Computed values

HfTaC$_{2}$ in P4/mmm / PBEsol / intrinsic resistivity at 300 K 14.6 μΩ-cm
niobium phosphide in I4$_{1}$md / PBEsol / VRH shear modulus G 110.7 GPa / E$_{Hill}$ 281.0 GPa / single-crystal elastic constant C11 347.1 GPa / single-crystal elastic constant C12 173.5 GPa / single-crystal elastic constant C13 131.9 GPa / single-crystal elastic constant C33 283.4 GPa; vs expt.: C11 = 350 GPa (tetragonal non-centrosymmetric, single crystal, 77 K, ultrasound pulse-echo), C33 = 270 GPa (tetragonal non-centrosymmetric, single crystal, 77 K, ultrasound pulse-echo)
strontium hexaferrite in P6$_{3}$/mmc / r²SCAN+U / mean atomic volume 10.9 Å^3/atom; vs expt.: volume = 10.81 Å³/atom (293 K, diffraction)
Tl$_{3}$TaS$_{4}$ in P$\bar{4}$3m / r²SCAN+rVV10 / heat of formation -0.62 eV per atom
CsLi$_{2}$BaCl$_{5}$ in P4/mmm / r²SCAN, of the electrons alone, at long wavelengths / birefringence Δn 0.014 / optical index n 1.657
ScInGaN$_{3}$ in P3m1 / PET-MAD-S 1.6 (machine-learned potential) / VRH shear modulus G 103.0 GPa / E$_{Hill}$ 266.7 GPa / single-crystal elastic constant C11 389.0 GPa / single-crystal elastic constant C12 157.6 GPa / single-crystal elastic constant C13 106.7 GPa / single-crystal elastic constant C33 425.8 GPa
Sn$_{3}$Se$_{3}$S$_{2}$O, 2D sheet / PBE / mixing enthalpy ΔH$_{mix}$ with respect to Sn$_{3}$Se$_{4}$S$_{2}$ and Sn$_{3}$S$_{2}$O$_{4}$ in the same 2D structure 40.87 meV atom⁻¹
monoclinic CoPbK2O4 in C2, #5 / r²SCAN / maximum local magnetic moment 2.90 Bohr magnetons / saturation magnetization 0.00 T / E(lowest non-FM order) − E(FM) -30 meV per magnetic atom
CuPt-ordered In$_{0.5}$Al$_{0.5}$P, (0001)-plane biaxial strain: -3.6% / HSE06@PBE / computed E$_{g}$ (direct) 2.257 eV; vs expt.: In0.5Al0.5P (alloy, F-43m): smallest direct gap = 2.61 eV (film, 6e+17 carriers per cm³, p-type cladding layer in laser structure, photoreflectance)
La$_{2}$PI in R$\bar{3}$m / PBEsol with the coupling to phonons / Sommerfeld coefficient 5.35 mJ/(mol K²)
AgCd$_{2}$GaO$_{4}$ in P$\bar{3}$m1 / r²SCAN / ρ$_{calc}$ 6.89 g cm⁻³ / signed distance to the hull of all other phases (positive above) 204 meV atom⁻¹ / cohesive energy 3.54 eV per atom / DOS at E$_{F}$ 0.11 per eV per atom
Rb$_{3}$MnO$_{3}$ in C2/m / r²SCAN / ρ$_{calc}$ 4.28 g cm⁻³ / cohesive energy 3.62 eV per atom
sodium hexafluoronickelate(III) in P$\bar{1}$ / r²SCAN+U / total magnetic moment per atom 0.10 μB/atom
2H delafossite YCuO$_{2}$, at a pressure of 6 GPa / HSE06 / computed E$_{g}$ (direct) 4.277 eV
PtTeI in P4$_{2}$/mmc / r²SCAN+rVV10 / Q$_{LSP}$ (−ε′/ε″) at 633 nm 0.00
ordered Na$_{0.5}$Li$_{0.5}$GaTe$_{2}$ in C2 / r²SCAN / r2SCAN electronic dielectric constant 6.33
Be$_{2}$PdS$_{3}$ in P$\bar{4}$m2 / r²SCAN / ρ$_{calc}$ 3.85 g cm⁻³ / signed distance to the hull of all other phases (positive above) 8 meV atom⁻¹ / cohesive energy 4.39 eV per atom
anti-NiAs-type rhodium monoboride / r²SCAN+rVV10 / mean atomic volume 10.0 Å^3/atom
PtSn$_{4}$ in P4/nbm, lattice fixed to that of PtPb$_{4}$ / PBEsol (remark: doubtful) / electronic density of states near the Fermi level (within about 0.2 eV) 0.452 states/eV per atom
epsilon-zirconium dihydride in I4/mmm / PBE / electronic density of states near the Fermi level (within about 0.2 eV) 0.209 states/eV per atom / VRH shear modulus G 33.31 GPa / E$_{Hill}$ 92.20 GPa / single-crystal elastic constant C11 227.5 GPa / single-crystal elastic constant C12 91.99 GPa / single-crystal elastic constant C13 104.9 GPa
Sr$_{2}$CaGa$_{6}$ in P6/mmm / r²SCAN, from the optical spectrum / Drude plasma frequency 3.75 eV
sodium antimony disulfide in Cc / r²SCAN+rVV10 / mean atomic volume 24.5 Å^3/atom; vs expt.: NaSbS2 (P-1): volume = 23.95 Å³/atom (diffraction)
TlPS3 in Immm / r²SCAN+rVV10 / heat of formation -0.42 eV per atom
lutetium monohydride in P$\bar{3}$m1 / r²SCAN / mean atomic volume 15.4 Å^3/atom
wurtzite indium nitride in P6$_{3}$mc, uniaxial [0001] strain of +1.5% / vdW-DF-cx / E$_{strained}$ − E$_{unstrained}$ 1.794 meV atom⁻¹ / σ$_{uniaxial}$ (tensile > 0) 2.429 GPa
hcp silver, uniaxial [1$\bar{1}$00] strain of +1% / CHGNet 0.3.0 (machine-learned potential) / mean atomic volume 18.0 Å^3/atom; vs expt.: unstrained Ag (P63/mmc): volume = 17.81 Å³/atom (diffraction)
CsPtBr$_{3}$ in C2/m / the Bethe-Salpeter equation (on r²SCAN's bands) / BSE binding energy of the lowest singlet exciton 1.476 eV / energy of the first bright exciton relative to the lowest singlet exciton 1394 meV / singlet–triplet exchange splitting of the lowest exciton 505.2 meV
NiCuAl$_{3}$ in P$\bar{3}$m1, lattice fixed to that of PtCuAl$_{3}$ / revPBE / computed energy gap 0.00 eV
NiRhP3S in Pc / r²SCAN / ρ$_{calc}$ 5.52 g cm⁻³ / signed distance to the hull of all other phases (positive above) 38 meV atom⁻¹ / cohesive energy 4.48 eV per atom
CuCdSCl in P2/m / r²SCAN+rVV10 / mean atomic volume 20.9 Å^3/atom
LaY$_{2}$Ni$_{9}$ in R$\bar{3}$m / r²SCAN / computed energy gap 0.00 eV
TiNbAl$_{2}$ in I$\bar{4}$m2 / PBEsol / electronic density of states near the Fermi level (within about 0.2 eV) 0.677 states/eV per atom / ⟨v$_{F}$⟩ 3.279 10⁵ m/s / VRH shear modulus G 68.04 GPa / E$_{Hill}$ 174.9 GPa / single-crystal elastic constant C11 193.1 GPa / single-crystal elastic constant C12 149.7 GPa